First-principles data

Compound & Space group & System & Theory & Atomic volume [Å3/atom] & measured \\
\hline
Cu$_{14}$MgHg$_6$In$_{13}$BS$_{35}$ & P1 & - & r2SCANh & 21.7 & - \\
Zr2BN & Cmcm & - & r2SCAN & 12.9 & - \\
ZnInGa$_5$ & P4/mmm & - & r2SCAN & 19.2 & - \\
La7AsBr12 & R-3 & - & r2SCAN+rVV10 & 34.6 & - \\
Ge$_2$NbO$_6$ & P$\bar{1}$ & - & r2SCAN & 10.1 & - \\
SrMg$_2$In$_9$ & P4/mmm & - & r2SCAN & 25.6 & - \\
CaSc$_2$ZrO$_6$ & R3 & 7.5 GPa & r2SCAN+D3(BJ) & 11.9 & - \\
In$_2$Al$_3$AsSb$_4$ & R3m & - & r2SCAN & 30.3 & - \\
YNi$_3$Ag$_2$ & P6/mmm & - & BEEF-vdW & 16.6 & - \\
SrAu$_2$Ge$_2$ & I4/mmm & - & PBEsol & 21.6 & volume = 21.05 Å³/atom (diffraction) \\
BaNiSn$_2$ & R$\bar{3}$m & - & HSE06 & 27.1 & - \\
Fe$_2$RhPt & Pmmm & - & r2SCAN & 13.5 & - \\